Calculated properties

Task: estimate the Boltzmann equation in r2SCAN result for PtS (P42/m).
Answer: proportion of κ_L due to wave-like phonon tunnelling at 300 K (Boltzmann equation, r2SCAN) 0.30 %, lattice thermal conductivity anisotropy ratio κ_max/κ_min at 300 K (BTE, r2SCAN) 1.11, lowest principal lattice thermal conductivity at 300 K from the phonon Boltzmann equation with r2SCAN force constants 29.85 W/m·K, r2SCAN BTE mode-averaged phonon linewidth normalized by frequency at 300 K 0.15 % and lattice thermal conductivity (κ_xx + κ_yy + κ_zz)/3 at 300 K in r2SCAN 32.1 W/m·K

Measurements on GeSb2Te4 (alloy, R-3m) find a thermal conductivity of 0.4 W/(m K) (along c, 300 K, less the electrons' part, total conductivity less Wiedemann-Franz electronic part).
Q: What does Boltzmann equation in r2SCAN+D4 give for GeSb2Te4 (R3m)?
A: The proportion of κ_L due to wave-like phonon tunnelling at 300 K (Boltzmann equation, r2SCAN) is 11.17 %, the r2SCAN BTE lattice thermal conductivity at 300 K, averaged over x, y and z is 1.34 W/m·K, the mean phonon Γ/ω (r2SCAN+vdW, 300 K) is 3.0 %, the vdW-corrected r2SCAN phonon thermal conductivity κ_ph in the direction of poorest heat conduction at 300 K is 0.456 W/m·K and the lattice thermal conductivity anisotropy ratio κ_max/κ_min at 300 K (BTE, r2SCAN) is 3.91.

Q: What does Boltzmann equation in r2SCAN give for CF2Gd2 (P-3m1)?
A: The proportion of κ_L due to wave-like phonon tunnelling at 300 K (Boltzmann equation, r2SCAN) is 3.66 % and the mean phonon Γ/ω (r2SCAN, 300 K) is 2.7 %.

Task: estimate the Boltzmann equation in r2SCAN result for AsN3Zn2 (Cmc21).
Answer: proportion of κ_L due to wave-like phonon tunnelling at 300 K (Boltzmann equation, r2SCAN) 0.55 %, lattice thermal conductivity anisotropy ratio κ_max/κ_min at 300 K (BTE, r2SCAN) 1.10, lowest principal lattice thermal conductivity at 300 K from the phonon Boltzmann equation with r2SCAN force constants 37.30 W/m·K, r2SCAN BTE mode-averaged phonon linewidth normalized by frequency at 300 K 1.02 % and lattice thermal conductivity (κ_xx + κ_yy + κ_zz)/3 at 300 K in r2SCAN 38.6 W/m·K

Task: estimate the Boltzmann equation in r2SCAN+rVV10 result for O4Sn3 (P21/c).
Answer: proportion of κ_L due to wave-like phonon tunnelling at 300 K (Boltzmann equation, r2SCAN) 1.97 %, lattice thermal conductivity anisotropy ratio κ_max/κ_min at 300 K (BTE, r2SCAN) 4.73, lowest principal lattice thermal conductivity at 300 K from the phonon Boltzmann equation with r2SCAN force constants 2.78 W/m·K, r2SCAN BTE mode-averaged phonon linewidth normalized by frequency at 300 K 1.16 % and r²SCAN+rVV10 κ_l,avg at T = 300 K 8.65 W/m·K

Q: What does Boltzmann equation in r2SCAN give for Al2O5Sr2 (Pbca)?
A: The proportion of κ_L due to wave-like phonon tunnelling at 300 K (Boltzmann equation, r2SCAN) is 18.66 % and the mean phonon Γ/ω (r2SCAN, 300 K) is 2.4 %.

Task: estimate the Boltzmann equation in r2SCAN+rVV10 result for AgIn5Se8 (P-42m).
Answer: proportion of κ_L due to wave-like phonon tunnelling at 300 K (Boltzmann equation, r2SCAN) 6.27 %, lattice thermal conductivity anisotropy ratio κ_max/κ_min at 300 K (BTE, r2SCAN) 2.60, lowest principal lattice thermal conductivity at 300 K from the phonon Boltzmann equation with r2SCAN force constants 0.90 W/m·K, r2SCAN BTE mode-averaged phonon linewidth normalized by frequency at 300 K 1.98 % and r2SCAN BTE lattice thermal conductivity at 300 K, averaged over x, y and z 1.86 W/m·K

Task: estimate the Boltzmann equation in r2SCAN+rVV10 result for HfTeSe4 (P2/m).
Answer: proportion of κ_L due to wave-like phonon tunnelling at 300 K (Boltzmann equation, r2SCAN) 3.41 %, lattice thermal conductivity anisotropy ratio κ_max/κ_min at 300 K (BTE, r2SCAN) 4.39, lowest principal lattice thermal conductivity at 300 K from the phonon Boltzmann equation with r2SCAN force constants 1.36 W/m·K, r2SCAN BTE mode-averaged phonon linewidth normalized by frequency at 300 K 3.77 % and r²SCAN+rVV10 κ_l,avg at T = 300 K 4.39 W/m·K

Task: estimate the Boltzmann equation in r2SCAN+rVV10 result for MgS (F-43m).
Answer: proportion of κ_L due to wave-like phonon tunnelling at 300 K (Boltzmann equation, r2SCAN) 0.47 %, lattice thermal conductivity anisotropy ratio κ_max/κ_min at 300 K (BTE, r2SCAN) 1.00, lowest principal lattice thermal conductivity at 300 K from the phonon Boltzmann equation with r2SCAN force constants 41.97 W/m·K, r2SCAN BTE mode-averaged phonon linewidth normalized by frequency at 300 K 0.66 %, r2SCAN BTE lattice thermal conductivity at 300 K, averaged over x, y and z 41.97 W/m·K and average lattice thermal conductivity at 300 K for a grain size of 20 nm (r2SCAN+rVV10) 10.02 W/m·K

Q: What does Boltzmann equation in r2SCAN give for GaLa3O6 (Cmc21)?
A: The proportion of κ_L due to wave-like phonon tunnelling at 300 K (Boltzmann equation, r2SCAN) is 11.48 %, the lattice thermal conductivity anisotropy ratio κ_max/κ_min at 300 K (BTE, r2SCAN) is 1.65, the lowest principal lattice thermal conductivity at 300 K from the phonon Boltzmann equation with r2SCAN force constants is 2.54 W/m·K, the mean phonon Γ/ω (r2SCAN, 300 K) is 2.6 % and the r2SCAN BTE lattice thermal conductivity at 300 K, averaged over x, y and z is 3.23 W/m·K.

Task: estimate the Boltzmann equation in r2SCAN result for rocksalt CaPo.
Answer: proportion of κ_L due to wave-like phonon tunnelling at 300 K (Boltzmann equation, r2SCAN) 0.65 %, lattice thermal conductivity anisotropy ratio κ_max/κ_min at 300 K (BTE, r2SCAN) 1.00, lowest principal lattice thermal conductivity at 300 K from the phonon Boltzmann equation with r2SCAN force constants 8.05 W/m·K, r2SCAN BTE mode-averaged phonon linewidth normalized by frequency at 300 K 2.23 % and lattice thermal conductivity (κ_xx + κ_yy + κ_zz)/3 at 300 K in r2SCAN 8 W/m·K

Q: What does Boltzmann equation in r2SCAN give for La4O9Sr3 (Cc)?
A: The proportion of κ_L due to wave-like phonon tunnelling at 300 K (Boltzmann equation, r2SCAN) is 26.78 %, the lattice thermal conductivity anisotropy ratio κ_max/κ_min at 300 K (BTE, r2SCAN) is 1.05, the lowest directional κ_L at 300 K (r2SCAN) is 2.33 W/m·K, the r2SCAN BTE mode-averaged phonon linewidth normalized by frequency at 300 K is 3.37 % and the r2SCAN BTE lattice thermal conductivity at 300 K, averaged over x, y and z is 2.40 W/m·K.

Q: What does Boltzmann equation in r2SCAN give for corundum-type Mg4Nb2O9?
A: The proportion of κ_L due to wave-like phonon tunnelling at 300 K (Boltzmann equation, r2SCAN) is 8.29 %, the lattice thermal conductivity anisotropy ratio κ_max/κ_min at 300 K (BTE, r2SCAN) is 1.05, the lowest principal lattice thermal conductivity at 300 K from the phonon Boltzmann equation with r2SCAN force constants is 7.41 W/m·K, the r2SCAN BTE mode-averaged phonon linewidth normalized by frequency at 300 K is 1.77 % and the lattice thermal conductivity (κ_xx + κ_yy + κ_zz)/3 at 300 K in r2SCAN is 7.5 W/m·K.

Task: estimate the Boltzmann equation in r2SCAN+rVV10 result for MgS5Zn4 (Imm2).
Answer: proportion of κ_L due to wave-like phonon tunnelling at 300 K (Boltzmann equation, r2SCAN) 1.07 %, lattice thermal conductivity anisotropy ratio κ_max/κ_min at 300 K (BTE, r2SCAN) 1.46, lowest principal lattice thermal conductivity at 300 K from the phonon Boltzmann equation with r2SCAN force constants 14.29 W/m·K, r2SCAN BTE mode-averaged phonon linewidth normalized by frequency at 300 K 1.41 % and r²SCAN+rVV10 κ_l,avg at T = 300 K 17.7 W/m·K

Q: What does Boltzmann equation in r2SCAN+rVV10 give for BBa3O3P (P63/mmc)?
A: The proportion of κ_L due to wave-like phonon tunnelling at 300 K (Boltzmann equation, r2SCAN) is 7.26 %, the lattice thermal conductivity anisotropy ratio κ_max/κ_min at 300 K (BTE, r2SCAN) is 1.26, the lowest principal lattice thermal conductivity at 300 K from the phonon Boltzmann equation with r2SCAN force constants is 1.71 W/m·K, the r2SCAN BTE mode-averaged phonon linewidth normalized by frequency at 300 K is 3.49 % and the r²SCAN+rVV10 κ_l,avg at T = 300 K is 2 W/m·K.

Task: estimate the Boltzmann equation in r2SCAN result for KTiPSe5 (C2/m).
Answer: proportion of κ_L due to wave-like phonon tunnelling at 300 K (Boltzmann equation, r2SCAN) 22.00 %, lattice thermal conductivity anisotropy ratio κ_max/κ_min at 300 K (BTE, r2SCAN) 2.76, lowest principal lattice thermal conductivity at 300 K from the phonon Boltzmann equation with r2SCAN force constants 0.33 W/m·K, r2SCAN BTE mode-averaged phonon linewidth normalized by frequency at 300 K 6.30 % and lattice thermal conductivity (κ_xx + κ_yy + κ_zz)/3 at 300 K in r2SCAN 0.55 W/m·K

Q: What does Boltzmann equation in r2SCAN give for O2Sc2Se (P63/mmc)?
A: The proportion of κ_L due to wave-like phonon tunnelling at 300 K (Boltzmann equation, r2SCAN) is 1.77 %, the lattice thermal conductivity anisotropy ratio κ_max/κ_min at 300 K (BTE, r2SCAN) is 1.06, the lowest principal lattice thermal conductivity at 300 K from the phonon Boltzmann equation with r2SCAN force constants is 12.74 W/m·K, the mean phonon Γ/ω (r2SCAN, 300 K) is 1.3 % and the r2SCAN BTE lattice thermal conductivity at 300 K, averaged over x, y and z is 13.23 W/m·K.

Task: estimate the Boltzmann equation in r2SCAN result for Ag2GaInSe4 (I-4).
Answer: proportion of κ_L due to wave-like phonon tunnelling at 300 K (Boltzmann equation, r2SCAN) 16.43 %, lattice thermal conductivity anisotropy ratio κ_max/κ_min at 300 K (BTE, r2SCAN) 1.09, lowest principal lattice thermal conductivity at 300 K from the phonon Boltzmann equation with r2SCAN force constants 0.64 W/m·K, r2SCAN BTE mode-averaged phonon linewidth normalized by frequency at 300 K 5.89 %, r2SCAN BTE lattice thermal conductivity at 300 K, averaged over x, y and z 0.68 W/m·K and r²SCAN κ_l,avg at T = 300 K and grain size d = 20 nm 0.424 W/m·K